Computed values

Within r2SCAN + SOC, calcium metastannate [P2_1/c] is found to have a r2SCAN+SOC band gap of 3.27 eV. Experimentally, CaSnO3 (orthorhombic perovskite, Pnma) has a band gap of 4.4 eV.
Ac2SiCl2 [P-3m1] was studied in r2SCAN + SOC, where its r2SCAN+SOC band gap equals 0.74 eV.
Within r2SCAN + SOC, IrSiS [P2_1] is found to have a r2SCAN+SOC band gap of 0.97 eV.
molybdic anhydride [P6_3/m] was studied in r2SCAN + SOC, where its r2SCAN+SOC band gap equals 3.18 eV. In experiments on MoO3 (Pnma), the optical gap is 3.05 eV.
BaCuInS3 [Cmcm] was studied in r2SCAN + SOC, where its r2SCAN+SOC band gap equals 0.69 eV.
CsTlZnF4 [P2_1/m] was studied in r2SCAN + SOC, where its r2SCAN+SOC band gap equals 3.84 eV.
Within r2SCAN + SOC, La2ZrN2Se2 [I4/mmm] is found to have a r2SCAN+SOC band gap of 0.92 eV.
Ca5NbN5 [Cm] was studied in r2SCAN + SOC, where its r2SCAN+SOC band gap equals 1.01 eV.
tetragonal ZrOS [P4/nmm] was studied in r2SCAN + SOC, where its r2SCAN+SOC band gap equals 1.14 eV.
BaSr4O5 [C2/m] was studied in r2SCAN + SOC, where its r2SCAN+SOC band gap equals 3.37 eV.
Within r2SCAN + SOC, RbNaV2O6 [C2/c] is found to have a r2SCAN+SOC band gap of 3.62 eV.
BaGa4Se7 [Pc] was studied in r2SCAN + SOC, where its r2SCAN+SOC band gap equals 2.06 eV. Experiment gives BaGa4Se7 (Pc) a band gap of 2.73 eV.
C4H10N4O2 [C2/c] was studied in r2SCAN + SOC, where its r2SCAN+SOC band gap equals 3.18 eV.
C12H9CdN3O4 [P-1] was studied in r2SCAN + SOC, where its r2SCAN+SOC band gap equals 3.41 eV.
KIn3Cr2O8(OH)6 [R-3m] was studied in r2SCAN + SOC, where its r2SCAN+SOC band gap equals 2.93 eV.
Within r2SCAN + SOC, Rb2KLuCl6 [Fm-3m] is found to have a r2SCAN+SOC band gap of 5.63 eV.
Within r2SCAN + SOC, NaInGa2I4 [P2/m] is found to have a r2SCAN+SOC band gap of 1.23 eV.